In experiments on MnS2 (Pa-3), the band gap is 2.0 eV (approximate value quoted from Zhou et al.).
Task: estimate the r2SCAN result for MnS2 [P21/c].
Answer: r2SCAN gap without the coupling 0.86 eV

Q: What does r2SCAN give for CaZnSnF6 [P312]?
A: The r2SCAN gap without the coupling is 3.95 eV.